DFT results

With DFT-r2SCAN, we obtain for La₂MnAgAs₂O₂ in P4̄m2, #115 (temp. 600 K) a 100 × F_cubic/F_harmonic at classical thermal displacements of 26, a percentage of the inverse lifetime of heat-carrying phonons due to four-phonon collisions of 14 and a percentage of lattice thermal conductivity from wave-like tunnelling of 9.
Calculations on Pd₇Cu₂Ag₃ in Fmmm, #69 with DFT-r2SCAN yield an interband imaginary permittivity ε″ at 0.5 eV of 74, an interband imaginary permittivity ε″ at 0.75 eV of 36, an interband imaginary permittivity ε″ at 1 eV of 30, an interband imaginary permittivity ε″ at 1.25 eV of 26, an interband imaginary permittivity ε″ at 1.5 eV of 22 and an interband imaginary permittivity ε″ at 2 eV of 16.
With DFT-r2SCAN, we obtain for V₃Mo₂Ru in Cmmm, #65 a small-sphere absorption in water over the 400–700 nm range of 8.7 μm²/μm³ and a small-sphere absorption in water over the 700–1350 nm range of 3.6 μm²/μm³.
Calculations on nickel orthoborate in Pnnm, #58 (at the r2SCAN-D3 optimized geometry) with DFT-HSE06 (remark: on the structure from r²SCAN+D3, of the electrons alone, at long wavelengths) yield a n of 1.90 and a double refraction of 0.0577.
Calculations on the single-layer Bi₂Se₃/Zr (0001) interface with r2SCAN+rVV10 (remark: the sheet didn't stay whole) yield an unrelaxed interfacial cleavage energy of 5.343 J m-2, an interlayer distance of 1.956 Å, a contact work function of 4.398 eV and a change in E_vac after adding the 2D layer of 0.580 eV.
Calculations on V₂Si₂O₇ in P1̄, #2 with r2SCAN+U yield a maximum on-site magnetic moment of 1.55 Bohr magnetons, a saturation magnetisation μ_0M_s of 0.00 T and an energetic preference for ferromagnetism over the lowest-lying alternative ordering of -4 meV per magnetic atom.
Calculations on Fe₄Ni₅ in I4/mmm, #139 with DFT-r2SCAN yield a Fe 3d projected DOS at the Fermi level (states/eV per Fe atom) of 1.07 and a Ni 3d projected DOS at the Fermi level (states/eV per Ni atom) of 0.72.
Calculations on Sr₃Pt₂O₆ in C2/c, #15 with DFT-r2SCAN yield a bandgap pressure coefficient α_P of 18.2 meV/GPa, a calculated derivative of the band gap with respect to ln V of -1.97 eV, a calculated rate of change of the minimum vertical gap with the natural logarithm of volume of -1.80 eV and a bulk modulus (K) of 108 GPa.
Calculations on I at the Te position (I_{Te}) in CdBeTe₂ in I4̄2d, #122 (at the allowed chemical potentials that minimize its formation energy) with r2SCAN+rVV10 with HSE06 band edges yield an E_f(q = +1, E_F = E_VBM) of -0.36 eV and an E_f(q = -1, E_F = E_VBM) of 3.89 eV.
With DFT-r2SCAN, we obtain for tungsten carbide in P6₃/mmc, #194 a transverse sound velocity v_t of the polycrystalline aggregate of 4.047 km/s and an elastic Debye temperature θ_D of 609.2 K. Measurements on WC (P-6m2) find a transverse speed of sound of 4.4 km/s (ceramic, 98.5% dense, sound velocity measurement). Measurements on WC (hexagonal, P-6m2) find a Debye temperature of 493 K (calorimetric, computed per mole of metal atoms, not per mole of all atoms, low-temperature specific heat).
Calculations on ordered W₀.₅Mo₀.₅BO₃ in R3̄, #148 (temperature: 300, grain: 20, mass of: Mo, mass: 183.8) with Boltzmann equation in r2SCAN+U, with Mo's mass set to 183.8 (remark: without scattering by spins) yield an average lattice thermal conductivity at 300 K (BTE, r2SCAN+U) with the atomic mass of one element changed of 33.82 W m⁻¹ K⁻¹, a phonon thermal conductivity κ_ph in the best heat-conducting direction at 300 K with the mass of one atomic species altered (Boltzmann transport, r2SCAN with a Hubbard U correction) of 35.07 W m⁻¹ K⁻¹, a lowest directional κ_L at 300 K (r2SCAN+U, phonon BTE, one element's mass altered) of 31.32 W m⁻¹ K⁻¹, a ratio of κ_ph in the most conductive direction to that in the least conductive at 300 K with one element assigned a different mass (BTE, r2SCAN with Hubbard U) of 1.12, an average κ_L without isotope scattering at 300 K (r2SCAN+U BTE, one element's mass changed) of 36.60 W m⁻¹ K⁻¹ and an a-axis lattice thermal conductivity at 300 K (BTE, r2SCAN+U, atomic mass of one element modified) of 35.07 W m⁻¹ K⁻¹.
With DFT-r2SCAN, we obtain for Rh₄CuGa₅ in P4/mmm, #123 (remark: metallic, and in good metals electrons carry most of the heat) a Pugh's ratio B/G of 2.73, a longitudinal sound velocity v_L of 5.25 km/s, a shear sound velocity of 2.60 km/s, an average sound velocity of 2.92 km/s, a Debye temperature (Θ_D) of 366 K and a minimal lattice thermal conductivity (k_min) of 1.0 W m⁻¹ K⁻¹.
Calculations on AgPdO2 in Pmmm with DFT-r2SCAN (remark: metallic, and in good metals electrons carry most of the heat) yield an electronic thermal conductivity κ_e at 300 K estimated using the Wiedemann-Franz law of 17 W m⁻¹ K⁻¹, a Pugh's ratio B/G of 6.44, a longitudinal sound velocity v_L of 4.68 km/s, a shear sound velocity of 1.68 km/s, an average sound velocity of 1.91 km/s, a Debye temperature (Θ_D) of 238 K and a minimal lattice thermal conductivity (k_min) of 0.78 W m⁻¹ K⁻¹.
Calculations on a (103)-oriented surface of CaCoNiSi₂ in I4̄m2, #119 (top layer Co, then Si and, on the other side, top layer Ni, then Si) with DFT-r2SCAN yield a mean E_surf of 1.36 J m-2 and a mean tensile surface stress averaged over in-plane directions of -0.3 N/m.
Calculations on Ca₃LaTe₄ in Pm3̄m, #221 with DFT-r2SCAN yield a difference in reflectivity between polarization directions at a wavelength of 633 nm of 0 points, a mean interband contribution to Im ε between 800 and 2500 nm of 1.4, a volume-normalized absorption cross-section of a small spherical particle in water, averaged over λ = 700–1350 nm of 13.0 μm² per μm³ and a volume-normalized absorption cross-section of a small spherical particle in water, averaged over λ = 400–700 nm of 1.4 μm² per μm³.
Calculations on BaAgMgF6 in C2/m with DFT-r2SCAN yield a density of states effective mass for electrons of 19 m0, a conduction band effective density of states N_c at 300 K of 2.1e+21 cm^-3, an E(next same-spin CB) − E(lowest CB) of 3.87 eV, a hole effective mass m_p* of 12 m0, a DOS effective mass m*_DOS (holes) of 11 m0 and a VB effective density of states at 300 K of 9.1e+20 cm^-3.
With DFT-r2SCAN, we obtain for Ti2GaAl5 in Pbam a calculated band-gap energy of 0.00 eV.
With DFT-r2SCAN, we obtain for CsTl₃Zn₂B₄O₁₀ in P1̄, #2 an enthalpy of formation of -1.97 eV per atom.
Calculations on CsGdZnTe₃ in Cmcm, #63 with r2SCANh yield a calculated band-gap energy of 2.34 eV. Experimentally, it has an optical gap of 2.13 eV (at an unstated temperature, by optical absorption, on a single crystal).
With r2SCAN+rVV10, we obtain for ilmenite-type TlSbO₃ in R3̄, #148 an enthalpy of formation of -1.43 eV per atom.
Calculations on amorphous zirconium-copper-tantalum-phosphorus alloy (32 at.% Zr, 31 at.% Cu, 19 at.% Ta and 18 at.% P) with DFT-r2SCAN (remark: a learned potential made the glass) yield a harmonic vibrational heat capacity per unit mass at 500 K of 0.273 kJ/(kg K) and a harmonic vibrational heat capacity per unit mass at 600 K of 0.276 kJ/(kg K).
With DFT-r2SCAN, we obtain for BaPd₆Sn₄ in P6̄m2, #187 a L* (CIELAB colour) of 75, a CIE a* of 0.00, a colour coordinate b* of -1 and a metric chroma C*_ab of 1.
With DFT-r2SCAN, we obtain for CuHg₂BS₄ in I4̄, #82 an electron effective mass of 0.13 m0.
Calculations on CaSbAsO₆ in P3̄1c, #163 with DFT-r2SCAN yield a Bader partial charge averaged over Ca sites of 1.68 e, a Bader partial charge averaged over Sb sites of 3.06 e, a Bader partial charge averaged over As sites of 2.86 e and a Bader partial charge averaged over O sites of -1.27 e.
Calculations on ordered Cs₀.₅Li₀.₅GaS₂ in I4̄, #82 with GAM yield a volume per atom of 26.6 Å³ per atom.
With DFT-PBEsol, we obtain for Br at the S position (Br_{S}) in uranium oxysulfide in P4/nmm, #129 (1 out of 8) a net spin magnetisation per cell of 16.39 Bohr magnetons and a max. atomic spin moment m_s of 1.676 Bohr magnetons.
With r2SCAN+rVV10, we obtain for C8H12Br2Se in C2/c an enthalpy of formation of -0.10 eV per atom.
Calculations on In₃Sb₂As in I4/mmm, #139 (+1.6% uniaxial deformation along [110]) with DFT-HSE06 yield a D(E) averaged from about 0.2 eV below to about 0.2 eV above E_F of 0.488 states/eV per atom.
Calculations on the NiAl (110)/VSi₂ (112̄1) (C40 structure) interface with r2SCAN+rVV10 yield an interfacial cleavage energy of 2.80 J m-2, a W_adh (upper limit 2 × metal surface energy) of 2.80 J m-2 and an interfacial distance of 1.96 Å.
Calculations on TaTiIr₆ in P6̄m2, #187 with DFT-PBEsol yield an enthalpy of formation of -0.66 eV per atom.
Calculations on Ga2O3 in Pbcn with DFT-r2SCAN yield a lattice vibrational free energy at 50 K of 72 meV per atom, a lattice vibrational free energy at 100 K of 71 meV per atom, a lattice vibrational free energy at 200 K of 64 meV per atom, a lattice vibrational free energy at 298 K of 50 meV per atom, a lattice vibrational free energy at 600 K of -26 meV per atom and a lattice vibrational free energy at 1000 K of -182 meV per atom.
Calculations on Sr3Ir4Zn2 in C2/m with DFT-r2SCAN yield a real part ε_1 of the complex permittivity for 633 nm light of 4.4 and an imaginary permittivity ε″ at 633 nm of 17.